First-principles data

With r²SCAN, we obtain for MnTi₇O₁₆ (space group P2/m) a max. atomic moment of 2.49 μB, a μ0M of 0.00 T and an energy of the lowest non-ferromagnetic order relative to the ferromagnetic state of -3 meV per magnetic atom. With r²SCAN, we obtain for CoNi2B2 (space group Pnnm) a max. atomic moment of 0.60 μB, a μ0M of 0.00 T, a magnitude of the spin polarization at the Fermi level of 0.00 % and an energy of the lowest non-ferromagnetic order relative to the ferromagnetic state of -5.3 meV per magnetic atom. With r²SCAN, we obtain for Bi5Ru2O12 (space group C2/m) a max. atomic moment of 1.25 μB, a μ0M of 0.00 T and an energy of the lowest non-ferromagnetic order relative to the ferromagnetic state of -75 meV per magnetic atom. With r²SCAN, we obtain for Gd₄NiHf₂O₁₂ (space group P1̄) a max. atomic moment of 6.82 μB, a μ0M of 0.00 T and an energy of the lowest non-ferromagnetic order relative to the ferromagnetic state of -3 meV per magnetic atom. Calculations on Y₃O₃TeCl (space group P4mm) with r2SCAN+rVV10 (remark: the magnetic order is undecided) yield a max. atomic moment of 0.22 μB, a μ0M of 0.00 T and a magnitude of the spin polarization at the Fermi level of 31 %. With r²SCAN, we obtain for V6ZnIn (space group P4/mmm) a max. atomic moment of 1.87 μB, a μ0M of 0.00 T, a magnitude of the spin polarization at the Fermi level of 0.00 % and an energy of the lowest non-ferromagnetic order relative to the ferromagnetic state of -211 meV per magnetic atom. Calculations on Sr₈Cu₈ClF₃₁ (space group Cm) with r2SCAN+U (remark: the magnetic order is undecided) yield a max. atomic moment of 0.80 μB, a μ0M of 0.00 T and an energy of the lowest non-ferromagnetic order relative to the ferromagnetic state of -0.6 meV per magnetic atom. With r²SCAN, we obtain for Be₃CoS₄ (space group Pmn2₁) a max. atomic moment of 2.34 μB, a μ0M of 0.00 T and an energy of the lowest non-ferromagnetic order relative to the ferromagnetic state of -14 meV per magnetic atom. As measured, CuCr2O4 (I41/amd) has an ordered moment of 2.61 μB (for Cr, the total of its ferrimagnetic and antiferromagnetic components, at 2 K, by neutron diffraction, on a powder) and a net moment of 0.104 μB/atom (at 2 K, by SQUID magnetometry, on a powder). Calculations on tetragonal CuCr₂O₄ (space group I4₁/amd) with r2SCANh yield a max. atomic moment of 2.40 μB, a μ0M of 0.00 T and an energy of the lowest non-ferromagnetic order relative to the ferromagnetic state of -5 meV per magnetic atom. Calculations on ordered MnCoGe₀.₂₅Si₀.₇₅ (space group Pm) with r²SCAN yield a max. atomic moment of 3.44 μB, a μ0M of 1.26 T, a magnitude of the spin polarization at the Fermi level of 41 % and an energy of the lowest non-ferromagnetic order relative to the ferromagnetic state of 36 meV per magnetic atom. With r²SCAN, we obtain for Gd3InO6 (space group Ia-3) a max. atomic moment of 6.85 μB, a μ0M of 0.00 T and an energy of the lowest non-ferromagnetic order relative to the ferromagnetic state of -5 meV per magnetic atom. Calculations on Gd3AuO6 (space group P-1) with r²SCAN yield a max. atomic moment of 6.86 μB, a μ0M of 0.00 T and an energy of the lowest non-ferromagnetic order relative to the ferromagnetic state of -4 meV per magnetic atom. With r²SCAN, we obtain for ZrVMo (space group Imma) a max. atomic moment of 0.58 μB, a μ0M of 0.00 T, a magnitude of the spin polarization at the Fermi level of 0.00 % and an energy of the lowest non-ferromagnetic order relative to the ferromagnetic state of -5 meV per magnetic atom. With r²SCAN, we obtain for Ac₂RuO₆ (space group P2₁2₁2₁) a max. atomic moment of 0.95 μB, a μ0M of 0.00 T and an energy of the lowest non-ferromagnetic order relative to the ferromagnetic state of -6 meV per magnetic atom. Calculations on Cu2NiO3 (space group Pmmn) with r2SCAN+U yield a max. atomic moment of 1.66 μB, a μ0M of 0.00 T and an energy of the lowest non-ferromagnetic order relative to the ferromagnetic state of -81 meV per magnetic atom. Calculations on ZrCo₂Ag (space group P3) with r²SCAN (remark: the magnetic order is undecided) yield a max. atomic moment of 1.67 μB, a μ0M of 0.33 T, a magnitude of the spin polarization at the Fermi level of 21 % and an energy of the lowest non-ferromagnetic order relative to the ferromagnetic state of -1 meV per magnetic atom. With r²SCAN, we obtain for Mn₃FeNi₆ (space group Cm) a max. atomic moment of 3.63 μB, a μ0M of 1.86 T, a magnitude of the spin polarization at the Fermi level of 53 % and an energy of the lowest non-ferromagnetic order relative to the ferromagnetic state of 19 meV per magnetic atom. Calculations on MgWF₆ (space group R3̄) with r²SCAN (remark: the magnetic order is undecided) yield a max. atomic moment of 0.94 μB and a μ0M of 0.22 T. With r²SCAN, we obtain for Bi5Ga2O12 (space group C2/m) (remark: the magnetic order is undecided) a max. atomic moment of 0.09 μB, a μ0M of 0.04 T, a magnitude of the spin polarization at the Fermi level of 70 % and an energy of the lowest non-ferromagnetic order relative to the ferromagnetic state of 1 meV per magnetic atom. Calculations on Ir₂MnSi (space group I4/mmm) with r²SCAN yield a max. atomic moment of 3.67 μB, a μ0M of 0.00 T, a magnitude of the spin polarization at the Fermi level of 0.00 % and an energy of the lowest non-ferromagnetic order relative to the ferromagnetic state of -15 meV per magnetic atom. With r2SCAN+rVV10, we obtain for PdCr2Se4 (space group P-1) a max. atomic moment of 2.81 μB, a μ0M of 0.00 T, a magnitude of the spin polarization at the Fermi level of 0.00 % and an energy of the lowest non-ferromagnetic order relative to the ferromagnetic state of -25.8 meV per magnetic atom. With r²SCAN, we obtain for Fe₃Ni₂Cu₃ (space group P4/mmm) (remark: the magnetic order is undecided) a max. atomic moment of 2.96 μB, a μ0M of 1.29 T, a magnitude of the spin polarization at the Fermi level of 50 % and an energy of the lowest non-ferromagnetic order relative to the ferromagnetic state of 2 meV per magnetic atom. Calculations on RuIrO₅ (space group P2₁/c) with r2SCAN+rVV10 yield a max. atomic moment of 0.79 μB, a μ0M of 0.00 T and an energy of the lowest non-ferromagnetic order relative to the ferromagnetic state of -70 meV per magnetic atom. With r²SCAN, we obtain for ZrVO₄ (space group C2/c) a max. atomic moment of 0.75 μB, a μ0M of 0.00 T and an energy of the lowest non-ferromagnetic order relative to the ferromagnetic state of -1 meV per magnetic atom.